Calculated properties

NaBa4Lu3H6O6 [P21/c] by r²SCAN+U ΔSCF, scaled to measurement => estimated energy of the first Ce³⁺ 4f–5d absorption band 2.06 eV
La1 Na1 O4 Si1 [Pnma, orthorhombic] by PBEsol ΔSCF, scaled to measurement => estimated energy of the first Ce³⁺ 4f–5d absorption band 3.49 eV
Al1 Li2 N4 Sc1 Sr2 [P2_1, monoclinic] by r²SCAN+U ΔSCF, scaled to measurement => estimated energy of the first Ce³⁺ 4f–5d absorption band 1.83 eV